Computed values

Calculations on Ti12Sb3Te (space group Pmmm) with DFT (r2SCAN) yield a plasma frequency of 2.57 eV, a rms Fermi velocity of 2.49 ×10⁵ m/s, a resistivity times mean free path of 20.4 ×10⁻¹⁶ Ω m², a lowest plasma frequency of 2.55 eV, a highest plasma frequency of 2.59 eV and a resistivity times mean free path along best axis of 20.1 ×10⁻¹⁶ Ω m².
Calculations on Ba2 Ge1 In1 Te5 (space group Cmc21, #36) with r2SCAN+rVV10 yield a plasma frequency of 1.71 eV, a rms Fermi velocity of 3.22 ×10⁵ m/s, a resistivity times mean free path of 62.4 ×10⁻¹⁶ Ω m², a lowest plasma frequency of 0.50 eV, a highest plasma frequency of 2.42 eV and a resistivity times mean free path along best axis of 36.4 ×10⁻¹⁶ Ω m².
Calculations on C2 Sb1 Y3 (space group P63/mmc, #194) with DFT (r2SCAN) yield a plasma frequency of 4.11 eV, a rms Fermi velocity of 4.91 ×10⁵ m/s, a resistivity times mean free path of 20.9 ×10⁻¹⁶ Ω m², a lowest plasma frequency of 0.94 eV, a highest plasma frequency of 4.99 eV and a resistivity times mean free path along best axis of 14.9 ×10⁻¹⁶ Ω m².
Calculations on Ag1 Pd2 Sc4 Zn1 (space group R-3m, #166) with DFT (r2SCAN) yield a plasma frequency of 4.68 eV, a rms Fermi velocity of 4.97 ×10⁵ m/s, a resistivity times mean free path of 11.8 ×10⁻¹⁶ Ω m², a lowest plasma frequency of 4.50 eV, a highest plasma frequency of 4.76 eV and a resistivity times mean free path along best axis of 11.4 ×10⁻¹⁶ Ω m².
Calculations on Au5 Pd1 Sc6 (space group Cmmm, #65) with DFT (r2SCAN) yield a plasma frequency of 4.71 eV, a rms Fermi velocity of 5.34 ×10⁵ m/s, a resistivity times mean free path of 12.6 ×10⁻¹⁶ Ω m², a lowest plasma frequency of 4.17 eV, a highest plasma frequency of 5.48 eV and a resistivity times mean free path along best axis of 9.90 ×10⁻¹⁶ Ω m².
With DFT (r2SCAN), we obtain for Ca3 Mg7 Sn4 (space group C2/m, #12) a plasma frequency of 2.21 eV, a rms Fermi velocity of 3.83 ×10⁵ m/s, a resistivity times mean free path of 41.9 ×10⁻¹⁶ Ω m², a lowest plasma frequency of 1.91 eV, a highest plasma frequency of 2.46 eV and a resistivity times mean free path along best axis of 37.3 ×10⁻¹⁶ Ω m².
Calculations on Au4 Ga1 Sr2 Zn3 (space group P-4m2, #115) with DFT (r2SCAN) yield a plasma frequency of 4.64 eV, a rms Fermi velocity of 6.71 ×10⁵ m/s, a resistivity times mean free path of 16.3 ×10⁻¹⁶ Ω m², a lowest plasma frequency of 3.47 eV, a highest plasma frequency of 5.12 eV and a resistivity times mean free path along best axis of 13.1 ×10⁻¹⁶ Ω m².
Experiment gives TaSe2 (P63/mmc) a plasma energy of 0.746 eV (single crystal, along c, polarised reflectivity). With r2SCAN+rVV10, we obtain for tantalum diselenide (space group R-3m, #166) a plasma frequency of 4.35 eV, a rms Fermi velocity of 5.45 ×10⁵ m/s, a resistivity times mean free path of 15.0 ×10⁻¹⁶ Ω m², a lowest plasma frequency of 1.73 eV, a highest plasma frequency of 5.18 eV and a resistivity times mean free path along best axis of 10.9 ×10⁻¹⁶ Ω m².
Calculations on Y2Rh5AgB2 (space group P4/mbm) with DFT (r2SCAN) yield a plasma frequency of 4.10 eV, a rms Fermi velocity of 4.74 ×10⁵ m/s, a resistivity times mean free path of 14.4 ×10⁻¹⁶ Ω m², a lowest plasma frequency of 2.85 eV, a highest plasma frequency of 5.84 eV and a resistivity times mean free path along best axis of 7.01 ×10⁻¹⁶ Ω m².
Calculations on Cu4 Hf1 Sc3 (space group R-3m, #166) with DFT (r2SCAN) yield a plasma frequency of 4.38 eV, a rms Fermi velocity of 4.20 ×10⁵ m/s, a resistivity times mean free path of 11.4 ×10⁻¹⁶ Ω m², a lowest plasma frequency of 4.29 eV, a highest plasma frequency of 4.42 eV and a resistivity times mean free path along best axis of 11.2 ×10⁻¹⁶ Ω m².
Calculations on Ta1 Zn8 Zr3 (space group R3m, #160) with DFT (r2SCAN) yield a plasma frequency of 3.06 eV, a rms Fermi velocity of 3.87 ×10⁵ m/s, a resistivity times mean free path of 21.4 ×10⁻¹⁶ Ω m², a lowest plasma frequency of 2.14 eV, a highest plasma frequency of 3.43 eV and a resistivity times mean free path along best axis of 17.1 ×10⁻¹⁶ Ω m².
Calculations on Co3 Ir3 Mo2 (space group Pm, #6) with DFT (r2SCAN) yield a plasma frequency of 2.54 eV, a rms Fermi velocity of 2.43 ×10⁵ m/s, a resistivity times mean free path of 21.3 ×10⁻¹⁶ Ω m², a lowest plasma frequency of 2.26 eV, a highest plasma frequency of 2.96 eV and a resistivity times mean free path along best axis of 15.8 ×10⁻¹⁶ Ω m².